According to r2SCAN meta-GGA, Ca2PdAl3 (P6_3/mmc) has a hull distance of 0.0 meV atom⁻¹, a cohesive energy of the solid of 3.77 eV atom⁻¹, a D(E_F) of 0.36 per eV per atom, a bare Sommerfeld coefficient of 5.10 mJ/(mol K²) and a mass per unit volume of 3.69 g cm⁻³.

At the r2SCAN meta-GGA level, Sr2AuGe2 (C2/m) shows a hull distance of 4 meV atom⁻¹, a cohesive energy of the solid of 3.69 eV atom⁻¹, a D(E_F) of 0.44 per eV per atom, a bare Sommerfeld coefficient of 5.20 mJ/(mol K²), a mass per unit volume of 6.46 g cm⁻³ and a ΔH_f (incl. SOC) of -0.749 eV atom⁻¹.

When CuAlSe2 (I-42d) is measured, the volume is 21.54 Å³/atom (diffraction), the density is 4.69 g/cm³ (chalcopyrite, 298 K) and the bulk modulus is 84 GPa (chalcopyrite). According to r2SCAN meta-GGA, chalcopyrite CuAlSe2 has a 300 K volume of 21.83 A^3/atom, a theoretical density at a temperature of 300 K of 4.73 g cm⁻³, a B_static of 72 GPa, a bulk modulus (0 K) of 71 GPa, a bulk modulus (300 K) of 69 GPa and an isobaric heat capacity at 300 K of 92.4 J/(mol K).

According to r2SCAN meta-GGA, Rh2PtB2 (Cc) has a hull distance of 86 meV atom⁻¹, a cohesive energy of the solid of 6.10 eV atom⁻¹, a D(E_F) of 0.30 per eV per atom, a bare Sommerfeld coefficient of 3.50 mJ/(mol K²), a mass per unit volume of 12.26 g cm⁻³ and a ΔH_f (incl. SOC) of -0.301 eV atom⁻¹.

Experimentally, AgGaO2 (R-3m) has a bulk modulus of 172 GPa (delafossite, powder, high-pressure X-ray diffraction). Experimentally, AgGaO2 (Pna21) has a volume of 13.59 Å³/atom (293 K, diffraction). According to r2SCAN meta-GGA, alpha-AgGaO2 (R-3m) has a 300 K volume of 12.10 A^3/atom, a theoretical density at a temperature of 300 K of 7.19 g cm⁻³, a B_static of 157 GPa, a bulk modulus (0 K) of 152 GPa, a bulk modulus (300 K) of 150 GPa and an isobaric heat capacity at 300 K of 80.4 J/(mol K).

At the r2SCAN meta-GGA level, Pd7In (I4/mmm) shows a hull distance of 9 meV atom⁻¹, a cohesive energy of the solid of 4.14 eV atom⁻¹, a D(E_F) of 1.21 per eV per atom, a bare Sommerfeld coefficient of 22.88 mJ/(mol K²) and a mass per unit volume of 11.57 g cm⁻³.

At the PET-OMAD-S (machine-learned potential) level, BaN2 (I4/mmm) shows an entropy S at T = 298.15 K of 83.79 J/(mol K).

At the r2SCAN meta-GGA level, Cu4HfS4 (I-42m) shows a C_v(50 K) of 71.1 J/(mol K), a C_v(100 K) of 138.6 J/(mol K), a C_v(200 K) of 189.9 J/(mol K), a C_v(298 K) of 207.0 J/(mol K), a C_v(600 K) of 219.6 J/(mol K) and a C_v(1000 K) of 223.2 J/(mol K).

According to PBEsol+DMFT, Mn3B4 (Immm) has an electronic specific heat coefficient of 101.50 mJ/(mol K²).

According to r2SCAN meta-GGA, LaPt2Zn3 (C2/m) has a hull distance of 59 meV atom⁻¹, a cohesive energy of the solid of 4.03 eV atom⁻¹, a D(E_F) of 0.40 per eV per atom, a bare Sommerfeld coefficient of 5.70 mJ/(mol K²), a mass per unit volume of 10.64 g cm⁻³ and a ΔH_f (incl. SOC) of -0.726 eV atom⁻¹.

According to r2SCAN meta-GGA, D0a TaNi3 has a vibrational entropy at 50 K of 7.2 J/(mol K), a vibrational entropy at 100 K of 32.8 J/(mol K), a vibrational entropy at 200 K of 83.2 J/(mol K), a vibrational entropy at 298 K of 118.8 J/(mol K), a vibrational entropy at 600 K of 186.0 J/(mol K) and a vibrational entropy at 1000 K of 236.4 J/(mol K).

According to r2SCAN meta-GGA, A15 Zr3Au (Pm-3n) has a vibrational entropy at 50 K of 18.8 J/(mol K), a vibrational entropy at 100 K of 59.2 J/(mol K), a vibrational entropy at 200 K of 118.0 J/(mol K), a vibrational entropy at 298 K of 155.6 J/(mol K), a vibrational entropy at 600 K of 224.0 J/(mol K) and a vibrational entropy at 1000 K of 274.8 J/(mol K).

According to r2SCAN+U, Li2FeOsO6 (R3) has a hull distance of 27 meV atom⁻¹, a D(E_F) of 0.18 per eV per atom, a bare Sommerfeld coefficient of 4.3 mJ/(mol K²), a mass per unit volume of 6.08 g cm⁻³ and a ΔH_f (incl. SOC) of -1.649 eV atom⁻¹.

At the r2SCAN meta-GGA level, glassy Ni56Ta28P16 (remark: a learned potential made the glass) shows a total DOS at the Fermi level of 0.63 per eV per atom and a band-structure Sommerfeld coefficient γ_band of 1.8 ×10⁻⁴ k_B/K per atom.

According to PBEsol+DMFT, the RuCo2CuAl4 (100) surface (I4/mmm) (thickness t = 5.9 Å) has an electronic specific heat coefficient of 29.040 mJ/(mol K²).

According to r2SCAN meta-GGA, BaHf(PO4)2 (P-3) has a vibrational entropy at 50 K of 28 J/(mol K), a vibrational entropy at 100 K of 78 J/(mol K), a vibrational entropy at 200 K of 169 J/(mol K), a vibrational entropy at 298 K of 242 J/(mol K), a vibrational entropy at 600 K of 406 J/(mol K) and a vibrational entropy at 1000 K of 546 J/(mol K).